Calculated properties

Compound & Space group & System & Theory & Remark & Result & lab value \\
\hline
SbScTe & Pnma & - & r2SCAN+rVV10 & - & occupation n_5s per Te atom 1.8; centroid of the occupied Te 5s PDOS (E_VBM = 0) -11.70 eV; occupation n_5p per Te atom 4.5; centroid of the occupied Te 5p PDOS (E_VBM = 0) -3.26 eV & - \\
MgFe2O3 & C2/m & - & AM05 & not the ground state & density of states within about 0.4 eV of the Fermi energy 0.741 states/eV per atom; maximum local spin moment 3.364 μB & - \\
ErNiIn & P-62m & - & DFT (r2SCAN) & - & shear modulus 32.9 GPa; modulus of elasticity 88.8 GPa; transverse contraction ratio 0.35; theoretical density 9.72 g/cm³; B 97.6 GPa; universal elastic anisotropy index 1.5 & - \\
C10H8N2S2 & P21/c & - & rVV10 & - & directional harmonic mean hole mass ⟨1/mh*⟩⁻¹ 1.239 m_0 & - \\
Al5Cu3 & Cmm2 & - & DFT-PBEsol & doubtful & density of states within about 0.2 eV of the Fermi energy 0.312 states/eV per atom & - \\
S2SeY2 & Immm & valence-band holes & HSE06+SOC & - & Seebeck coefficient S at T = 600 K and doping concentration 1e+18 cm⁻³ 658 uV/K; Seebeck coefficient S at T = 600 K and doping concentration 1e+19 cm⁻³ 460 uV/K; Seebeck coefficient S at T = 600 K and doping concentration 1e+20 cm⁻³ 268 uV/K; Seebeck coefficient S at T = 600 K and doping concentration 1e+21 cm⁻³ 114 uV/K & - \\
Nb2P5 & Pnma & - & DFT (r2SCAN) & - & calculated E_gap 0.0 eV & band gap 0 eV (a metal, no gap) \\
Pb4SnSTe4 & R-3m & - & DFT-PBEsol & - & lowest zone-center optical phonon frequency (negative if imaginary) 32.14 cm-1 & - \\